We ran r²SCAN+rVV10 on monoclinic RbTlHgCl4 (P2_1/m) and found that its electron density-of-states effective mass is 2.2 m_0, its effective DOS Nc (T = 300 K) is 8e+19 per cm³, its energy separation between the two lowest conduction bands is 0.16 eV, its mh* is 4.8 m_0, its mdh* is 7.4 m_0 and its effective DOS Nv (T = 300 K) is 5.1e+20 per cm³.
We ran MACE-MPA-0 (machine-learned potential) on KGeSb (P63mc) and found that its lowest optical phonon frequency at Γ (imaginary shown as negative) is 34.71 cm^-1.
When amorphous Co62B22Zr16 is calculated with r²SCAN (remark: a learned potential made the glass), the mass per unit volume is 7.828 g/cm³ and the formation energy is -0.129 eV/atom.
When rhombohedral NdHI2 (R3m) is calculated with MACE-MPA-0+D3(BJ) (machine-learned potential) (remark: not the ground state), the lowest optical phonon frequency at Γ (imaginary shown as negative) is 76.45 cm^-1.
When a Bi atom occupying a S lattice site (site 2 of 2) in trigonal TaW3S2Se6 (P3m1) (on 1 of 6 sublattice sites) is calculated with r²SCAN+D3(BJ), the DOS within ~0.4 eV of EF is 0.314 states/eV per atom.
When orthorhombic TaZnAl4 (Pmmm) is calculated with r²SCAN, the maximum ρλ over the transport axes is 30.3 ×10⁻¹⁶ Ω m².
When rhombohedral Rb3Mn2H9 (R-3c) is calculated with r²SCAN shifted to the HSE06 gap, the calculated energy difference ΔE (absorption onset minus band gap) is 0.00 eV, the absorption threshold for vertical transitions at α = 10 μm⁻¹ is 2.61 eV, the 589 nm absorption coefficient due to k-conserving transitions is 0.00 per μm and the theoretical maximum power conversion efficiency of a 0.5 μm thick solar cell from direct absorption is 11.8 %.
When a-Si–Al–O–N (26.4 at.% Si, 13 at.% Al, 37.6 at.% O and 23.1 at.% N) is calculated with r²SCAN+rVV10 (remark: a learned potential made the glass), the harmonic specific heat at 500 K is 0.977 J g⁻¹ K⁻¹ and the harmonic specific heat at 600 K is 1.04 J g⁻¹ K⁻¹.
When tetragonal PaCuGeO (P4/nmm) is calculated with HSE06, the calculated band gap in the presence of spin-orbit coupling is 0.00 eV.
We ran r²SCAN on tetragonal La2HfN2S2 (I4/mmm) and found that its electron polaron coupling constant α is 1.48, its electron-polaron binding energy Eb is 71 meV, its polaron-renormalized electron effective mass is 0.64 m_0, its valence-band Fröhlich constant is 1.49, its binding energy of the hole polaron is 70 meV and its hole polaron effective mass is 0.61 m_0.
When WC-type molybdenum monophosphide (-3% biaxial strain parallel to (11-20)) is calculated with PBEsol, the lowest optical phonon frequency at Γ (imaginary shown as negative) is 432.7 cm^-1.
When tetragonal Ru2TaSi (I4/mmm) is calculated with r²SCAN, the unscreened intraband plasma energy is 4.42 eV, the minimum unscreened plasma energy over polarizations is 2.45 eV, the lowest plasmon energy is 22.22 eV, the solar absorptance αs (opaque) is 49 %, the visible light transmission (VLT) through a 10 nm film is 19 % and the spectral width of the hyperbolic regime is 0.64 eV.
We ran r²SCAN+rVV10 on rhombohedral nickel phosphorus triselenide (NiPSe3) (R-3) and found that its modulus of rigidity is 21.8 GPa, its Young's modulus is 54.4 GPa, its transverse contraction ratio is 0.25, its crystal density is 5.07 g/cm³, its B is 26.5 GPa and its universal anisotropy factor AU is 6.1.
We ran r²SCAN on monoclinic LaTm3S6 (P2_1/m) (remark: 4f levels left out) and found that its ∂Eg/∂p is -36.7 meV/GPa, its calculated change in band gap per unit volumetric strain is 2.90 eV, its calculated rate of change of the minimum vertical gap with the natural logarithm of volume is 2.90 eV and its B is 79.1 GPa.
We ran r²SCAN+U shifted to the HSE06 gap on Na3Ce2(CO3)4F (P63/mmc) and found that its static index of refraction (electronic only) is 1.63, its high-frequency dielectric constant is 2.67, its index of refraction at 589 nm is 1.65, its long-wavelength birefringence is 0.143, its Δn(589 nm) is 0.149 and its Abbe value is 75. Experiment gives Na3Ce2(CO3)4F (P63/mmc) a refractive index of 1.728 (single crystal, at 589 nm, in the basal plane).
We ran HISS on tetragonal MnCo3Ni12 (P4/mmm) and found that its DOS within ~0.4 eV of EF is 0.284 states/eV per atom, its spin polarization ratio near the Fermi energy is -33.95 % and its maximum local spin moment is 3.988 μ_B.
When monoclinic FrSi(P2O7)F (P2_1) is calculated with r²SCAN, the principal component of the electric field gradient at the francium site is 7.12 ×10²¹ V/m², the η of the EFG at Fr is 0.82, the principal component of the electric field gradient at the silicon site is -1.07 ×10²¹ V/m², the η of the EFG at Si is 0.22, the principal component of the electric field gradient at the fluorine site is 12.4 ×10²¹ V/m² and the η of the EFG at F is 0.05.
When the trigonal HfTe2(0001)/cubic LiAlSi(110) interface is calculated with r²SCAN+rVV10, the minimum interfacial distance is 2.90 Å and the interface dipole potential step ΔV is 0.78 eV.
When tetragonal YPd14In (P4/mmm) is calculated with r²SCAN, the optical reflectivity R at 450 nm is 56 %, the optical reflectivity R at 550 nm is 59 %, the optical reflectivity R at 633 nm is 65 % and the optical reflectivity R at 650 nm is 66 %.
We ran GW (G0W0 from r²SCAN) on CsAuS (Cmcm) and found that its calculated minimum direct band gap is 3.69 eV, its Z_VBM is 0.77, its quasiparticle residue at the bottom of the conduction band is 0.83, its calculated band gap in the presence of spin-orbit coupling is 3.29 eV and its calculated min. direct gap (incl. SOC) is 3.53 eV.
We ran HSE06+SOC on positive charge carriers (holes) in tetragonal Cu2CdO4 (I4_1/a) and found that its (PF/τ)_max (300 K) is 9.3 ×10¹⁰ W/(m K² s), its (PF/τ)_max (600 K) is 17 ×10¹⁰ W/(m K² s) and its (PF/τ)_max (900 K) is 19 ×10¹⁰ W/(m K² s).
When tetragonal Fe3ZnAl4 (P4/mmm) is calculated with r²SCAN+SOC, the μ₀M_spin is 0.32 T.
We ran r²SCAN on monoclinic K2Ni2NpS4 (C2/m) and found that its heat of formation is -1.29 eV/atom.
When α-zinc pyrovanadate is calculated with r²SCAN, the pressure derivative of the highest mode frequency is 3.1 cm-1/GPa, the Grüneisen parameter γi of the highest-wavenumber mode is 0.16 and the modulus of volume elasticity is 52 GPa. Experimentally, it has a bulk modulus of 58 GPa (powder, synchrotron XRD under pressure).